DFT results

When monoclinic yttrium oxide (space group No. 12) (300 K) is calculated with r²SCAN, the median mean free path Λ of thermal energy carriers is 29 nm, the median v_g of heat-carrying phonons is 3.6 km s⁻¹ and the median τ of heat-carrying phonons is 7.7 ps.

When C9H13ClN2O5 (space group No. 2) is calculated with r2SCAN+rVV10 shifted to the HSE06 gap, the index of refraction at 589 nm for light polarized 48° from the c-axis is 1.55, the refractive index at 589 nm for light polarized at 39° to a is 1.77 and the n(589 nm) at 23° from the b axis is 1.80.

We ran r²SCAN on InBSb2 (space group No. 115) (uniaxially strained by +2% along [100], zero transverse strain) and found that its average nearest-neighbor distance is 2.536 Å, its distance from boron to the closest atom in its first coordination shell is 2.390 Å and its maximum distance from B to its first-shell neighbors is 2.422 Å.

When MoO3 (molybdenum trioxide) (space group No. 63) is calculated with r²SCAN, the DOS effective mass m_d* of the conduction band is 1.3 m₀, the conduction-band effective DOS at 300 K is 3.7e+19 cm^-3, the energy difference between the first and second conduction bands is 0.10 eV, the hole effective mass m_h* is 1.7 m₀, the m_h* (DOS) is 5.1 m₀ and the VB effective density of states at 300 K is 2.9e+20 cm^-3.

We ran r²SCAN on Bi6AsO12 (space group No. 148) and found that its ratio of absorption cross-section to particle volume for a small sphere suspended in water at wavelengths of 400 to 700 nm is 1.4 μm²/μm³ and its ratio of absorption cross-section to particle volume for a small sphere suspended in water at wavelengths of 700 to 1350 nm is 3.0 μm²/μm³.

We ran r2SCAN+rVV10 on CsLaS2 (space group No. 166) (300 K) and found that its 50% quantile of the κ_L-weighted phonon frequency distribution for a 100 nm grain size is 58 cm⁻¹ and its 90% quantile of the κ_L-weighted phonon frequency distribution for a 100 nm grain size is 117 cm⁻¹.

When Ba3Sr2CaO6 (space group No. 12) is calculated with r²SCAN, the √⟨u²⟩ per Cartesian component for Ba at 0 K is 0.038 Å, the √⟨u²⟩ per Cartesian component for Sr at 0 K is 0.040 Å, the √⟨u²⟩ per Cartesian component for Ca at 0 K is 0.051 Å and the √⟨u²⟩ per Cartesian component for O at 0 K is 0.067 Å.

We ran r²SCAN on BAl6N6As (space group No. 160) and found that its minimum optical phonon frequency ω_min at the Γ point (imaginary modes negative) is 33.28 cm⁻¹.

When Bi2O2S(110) deposited on AlInP2(001) [zincblende (100)] is calculated with r2SCAN+rVV10, the work per unit area to separate the interface into two free surfaces is 0.612 J/m2, the closest atomic contact across the interface is 2.13 Å and the interfacial dipole energy is -0.666 eV.

We ran r2SCAN+rVV10 on Se2S (space group No. 4) and found that its bulk modulus B is 17 GPa.

When Ca2N (dicalcium nitride) (space group No. 166) is calculated with r2SCAN+D4, the lattice parameter a is 3.583 Å and the c is 19.234 Å. In the lab, Ca2N (R-3m) shows a = 3.627, c = 18.972 Å (298 K, diffraction).

We ran r²SCAN on Ca2Cu2Ag (space group No. 65) and found that its modulus of rigidity is 19 GPa and its Young's modulus is 50 GPa.

When SrCd3Ti4O12 (space group No. 204) is calculated with r2SCAN + spin-orbit coupling, the SOC-induced split-off energy of the valence band is 0.023 eV, the spin splitting of the valence band is 0.00 meV, the coefficient α of the SOC-induced valence-band spin splitting is 0.00 eV Å, the spin splitting of the conduction band is 0.00 meV and the linear spin-splitting coefficient of the conduction band is 0.00 eV Å.

When a (100) slab of Zr3Al (space group No. 223) is calculated with r²SCAN, the E_vac − E_F is 3.57 eV.

We ran r²SCAN on CsMgTlCl6 (space group P312) and found that its atomic volume is 33.5 Å3/atom.

When LaAu11Al (space group No. 12) is calculated with r²SCAN, the ρ_calc is 15.7 g/cc.

When B3AlP3As (space group Amm2) (at 4.5 GPa) is calculated with r²SCAN, the minimum optical phonon frequency ω_min at the Γ point (imaginary modes negative) is 68.88 cm⁻¹.

When Mo2SSe2Te (space group No. 6) (ε_biax = +1% in the (001) plane) is calculated with HSE06+D3 (remark: without LO-TO splitting), the maximum zone-center phonon frequency (no LO-TO splitting) is 416 cm⁻¹.

We ran r²SCAN on YFe (space group No. 63) and found that its V_zz(Y) is -2.48 ×10²¹ V/m², its quadrupole asymmetry parameter for yttrium is 0.35, its V_zz(Fe) is 7.19 ×10²¹ V/m² and its quadrupole asymmetry parameter for iron is 0.03.

We ran r²SCAN on Na2Pd3Si (space group No. 166) and found that its PDOS(E_F) of palladium 4d orbitals per eV per atom of Pd is 0.27 and its PDOS(E_F) of silicon 3p orbitals per eV per atom of Si is 0.81.

When Sr2Y2NaAgSe6 (space group Amm2) is calculated with r²SCAN (remark: without LO-TO splitting), the maximum zone-center phonon frequency (no LO-TO splitting) is 283 cm⁻¹.

We ran r²SCAN on CoSi64 (space group R-3m) and found that its spin splitting between the valence band edges is 0.16 eV and its E_CBM(opposite spin) − E_CBM is 0.01 eV.

When conduction electrons in CsMgH3 (space group No. 166) is calculated with r2SCAN + spin-orbit coupling, the (PF/τ)_max (300 K) is 2.6 ×10¹⁰ W/(m K² s), the (PF/τ)_max (600 K) is 7.2 ×10¹⁰ W/(m K² s) and the (PF/τ)_max (900 K) is 13 ×10¹⁰ W/(m K² s).

When EuNp4N5 (space group No. 166) is calculated with r²SCAN, the magnetic moment per atom is 0.63 μ_B/atom.

When the (11-20) surface of TiNb3CN3 (space group R3m) (4.6 Å film) is calculated with GGA-PBEsol, the theoretical E_g is 0.00 eV.

When Hf2CN (space group No. 166) is calculated with r²SCAN, the modulus of rigidity is 199 GPa and the Young's modulus is 477 GPa.

We ran r²SCAN on HfTaC (space group No. 156) and found that its PDOS(E_F) of hafnium 5d orbitals per eV per atom of Hf is 0.88, its PDOS(E_F) of tantalum 5d orbitals per eV per atom of Ta is 0.94 and its PDOS(E_F) of carbon 2p orbitals per eV per atom of C is 0.19.

We ran r²SCAN on MnSc3N4 (space group No. 65) and found that its V_zz(Mn) is 3.60 ×10²¹ V/m², its quadrupole asymmetry parameter for manganese is 0.27, its Mn quadrupolar coupling constant C_Q (absolute value) is 28.7 MHz and its highest nuclear quadrupole resonance frequency of manganese is 8.48 MHz.

When a (001) slab of WIr8 (space group No. 139) (slab thickness = 3.8 Å) is calculated with HSE (remark: doubtful), the mean density of states in a window of roughly ±0.2 eV centred on E_F is 1.202 states/eV per atom.

When Sr2MgH6 (space group No. 164) is calculated with HSE, the high-frequency relative permittivity is 4.26, the optical refractive index is 2.06, the birefringence magnitude is 0.011, the sub-gap reflectivity R is 0.120 and the electronic polarizability is 13.5 Å³ per formula unit.

When BaAgMgF6 (space group No. 12) is calculated with r2SCAN shifted to the HSE06 gap, the energy at which direct absorption first reaches 1 per micrometre is 3.10 eV, the theoretical offset of the absorption onset above the band gap is 0.07 eV, the energy at which direct absorption first reaches 10 per micrometre is 3.10 eV, the absorption coefficient at 589 nm from direct transitions is 0.00 per μm and the ideal solar cell efficiency η (thickness L = 0.5 μm, direct absorption) is 2.5 %.

When Li2AcInO4 (space group No. 121) is calculated with r²SCAN, the In quadrupolar coupling constant C_Q (absolute value) is 7.72 MHz, the highest nuclear quadrupole resonance frequency of indium is 1.29 MHz, the V_zz(Ac) is -3.28 ×10²¹ V/m², the quadrupole asymmetry parameter for actinium is 0.00, the V_zz(O) is 5.47 ×10²¹ V/m² and the quadrupole asymmetry parameter for oxygen is 0.13.